Calculated properties

Within r2SCAN+rVV10, YI2F [Immm] is found to have a principal component of the electric field gradient at the fluorine site of 3.63 ×10²¹ V/m² and an electric field gradient asymmetry η at the fluorine nucleus of 0.02.

Ti3Nb3Au2 [R32] was studied in PBEsol, where its enthalpy of formation equals -0.31 eV/atom.

Within r2SCAN+rVV10, monoclinic GaTe (600 K) is found to have a median group velocity vg of the heat carriers in the direction of maximum thermal conductivity of 1.4 km s⁻¹ and a median relaxation time τ of the heat carriers in the direction of maximum thermal conductivity of 15 ps.

Rb2W3O9(TeO3) [P31c] was studied in HSE06, where its calculated smallest valence-to-conduction band separation at the same k-point equals 4.12 eV, its calculated band gap with SOC equals 3.90 eV and its calculated direct band gap with SOC equals 3.90 eV.

MgV2O4 [P1] was studied in r2SCAN+U shifted to the HSE06 gap, where its n∞ equals 2.09, its electronic contribution to the dielectric constant equals 4.36, its RI at 589 nm equals 2.19, its birefringence in the long-wavelength limit equals 0.108, its birefringence (λ = 589 nm) equals 0.154 and its photon energy hν at the 1 per micron onset of direct absorption equals 2.81 eV.

Within r2SCAN, V3CrMn [Cmcm] is found to have an enthalpy of formation of -0.09 eV/atom.

YZnInTe3 [Pnma] was studied in r2SCAN+rVV10 and r2SCAN, where its frequency of the strongest IR mode equals 129 1/cm, its integrated IR intensity (strongest peak) equals 409 km/mol, its total intensity of the IR-active modes equals 1344 km/mol and its maximum polar LO phonon wavenumber equals 207 1/cm.

Within r2SCAN + spin-orbit coupling, Sr2Nb2O7 [Cmcm] is found to have a SOC-induced valence-band spin splitting of 0.00 meV, a spin-splitting coefficient αVB of 0.00 eV Å, a conduction-band spin splitting of 0.00 meV and a conduction-band spin-splitting coefficient α of 0.00 eV Å.

Within r2SCAN with HSE06 band edges, V_Sr in NASICON-type SrZr4(PO4)6 (growth conditions giving the lowest defect formation energy) (remark: further charges may be stable) is found to have a defect formation energy ΔHD,q (q = -1, EF = EV) of 3.93 eV and a defect formation energy ΔHD,q (q = -2, EF = EV) of 5.79 eV.

Within r2SCAN+rVV10 with HSE06 band edges, O on Sb's site in Ca5Al2Sb6 [Pbam] (site 4h at 0.02 0.4 0.5, in the growth that favours it most) (remark: further charges may be stable) is found to have a defect formation energy ΔHD,q (q = -1, EF = EV) of 1.65 eV.

Within r2SCAN, CoSi3P3 [P2_1] (remark: without LO-TO splitting) is found to have a maximum zone-center phonon frequency (no LO-TO splitting) of 517 1/cm.

Within r2SCAN, Ba2Pt3Ga5 [Ibam] is found to have an ε″ (interband, 0.5 eV) of 93, an ε″ (interband, 0.75 eV) of 48, an ε″ (interband, 1 eV) of 35, an ε″ (interband, 1.25 eV) of 27, an ε″ (interband, 1.5 eV) of 24 and an ε″ (interband, 2 eV) of 14.

hexagonal TiB2 was studied in LAK, where its volume per atom equals 8.7 Å³ per atom. In experiments on TiB2 (P6/mmm), the volume is 8.59 Å³/atom (diffraction).

Within PET-OMat-S (machine-learned potential), Fe2Pb [P-3m1] is found to have an elastic stiffness constant C44 of 5.34 GPa, a Poisson's ratio (Hill) of 0.447, an isotropic aggregate VP of 3.150 km s⁻¹, a polycrystalline transverse sound velocity of 0.974 km s⁻¹ and a θD from elastic constants of 130.9 K.

Rb2ReI6 [Fm-3m] was studied in r2SCAN+SOC (remark: not the ground state), where its magnetic moment per atom equals 0.33 Bohr magnetons per atom.

La8Ir3 [R-3] was studied in r2SCAN, where its volume per atom equals 33.2 Å³ per atom.

the Mn3Co4Ga(101) surface [I4/mmm] (terminated by a half layer of Co, with Mn, Co and Mn beneath and, on the other side, terminated by a half layer of Co, with Ga beneath) was studied in r2SCAN, where its surface energy γ̄ (mean of top and bottom surfaces) equals 2.43 J m-2 and its mean tensile surface stress τ (in-plane average) equals -0.6 N/m.

Zr3Sb [Pmmn] was studied in r2SCAN, where its average DOS within approximately ±0.2 eV of the Fermi level equals 0.916 states/eV per atom.

Within r2SCAN, the (100) surface of Nd2CdGe2 [P4/mbm] (ending in half a plane of Cd over Ge) is found to have a surface energy σ of 1.10 J m-2.

Within r2SCAN+U+rVV10, V2O5 [P2_1/m] is found to have a volume per atom of 12.2 Å³ per atom. In the lab, V2O5 (Pmmn) shows a volume of 12.80 Å³/atom (292 K, diffraction).

Within r2SCAN, NiPd4AlAs [P4/mmm] is found to have a hyperbolic spectral bandwidth Δ(ħω) of 0.00 eV and an average interband ε₂ between 800 and 2500 nm of 54.

MnB2O4 [C2/c] was studied in r2SCAN+U, where its Mn phonon band center equals 181 1/cm, its B phonon band center equals 838 1/cm and its O phonon band center equals 573 1/cm.

Within r2SCAN, AgBi2InS5 [Cmc2_1] is found to have an enthalpy of formation of -0.45 eV/atom.

Within PBEsol, CrSn6Ge6Te13 [P1] is found to have a maximum on-site magnetic moment of 3.49 μB, a net magnetization of 0.06 T, a magnitude of the spin polarization at the Fermi level of 100 % and an energy gain of the FM state over the most stable alternative spin configuration of 21 meV per magnetic atom.